First-principles data

## Ag3InTiTe4 (P-43m)
r2SCAN+rVV10 results
V/N: 32.4 Å3/atom

## Ta2Nb3V (R-3m)
r2SCAN results
V/N: 17.6 Å3/atom

## Sc5Se6 (C2/m)
r2SCAN results
V/N: 21.8 Å3/atom

## Y2MgNiO6 (R-3)
r2SCAN+U results
V/N: 10.6 Å3/atom

## MnFe3S4 (P-42m)
PBEsol results
V/N: 16.0 Å3/atom

## Sc2InGaN4 (Ima2)
PBEsol results
V/N: 13.7 Å3/atom

## ZrTi2AlB (P4/mmm)
LDA results
V/N: 16.2 Å3/atom

## Ge3SnSeTe3 (R3m)
LDA results
V/N: 26.1 Å3/atom

## Ba2LuInS5 (Cmc21)
r2SCAN+rVV10 results
V/N: 26.1 Å3/atom

## ZrTiNbPd (Cmm2)
PBEsol results
V/N: 17.3 Å3/atom

## Ca3Ag7Zn4 (C2/m)
r2SCAN results
V/N: 20.0 Å3/atom

## BiPtInO6 (P42nm)
r2SCAN results
V/N: 12.5 Å3/atom

## Gd2Ir3Al9 (Cmcm)
r2SCAN results
V/N: 16.7 Å3/atom

## A15 Nb3Al (Pm-3n)
PBEsol results
V/N: 17.0 Å3/atom

## α-vanadium pentoxide, ε_biax = -3% in the (100) plane
r2SCAN+rVV10 results
V/N: 11.8 Å3/atom
observed: unstrained V2O5 (Pmmn): volume = 12.65 Å³/atom (diffraction)

## Cd4SnS5 (I4/mmm)
HSE06 results
V/N: 21.1 Å3/atom

## Rb3NbO4 (I-42m), ε_biax = +3% in the (100) plane
r2SCAN results
V/N: 24.9 Å3/atom

## Pd7AgSb2 (I4/mmm)
r2SCAN results
V/N: 17.7 Å3/atom

## ScInSe2 (P63/mmc)
PBEsol results
V/N: 24.1 Å3/atom

## BaAgInTe3 (P21/m)
r2SCAN+rVV10 results
V/N: 35.2 Å3/atom

## TiCu2Zn (P4/mmm)
r2SCAN results
V/N: 13.3 Å3/atom

## Sn2GeO6 (P-31m)
r2SCAN+rVV10 results
V/N: 10.7 Å3/atom

## Sc9MgHf2 (P4/mmm)
r2SCAN results
V/N: 24.1 Å3/atom

## FeHCl4 (P21/m)
r2SCAN+U+rVV10 results
V/N: 25.2 Å3/atom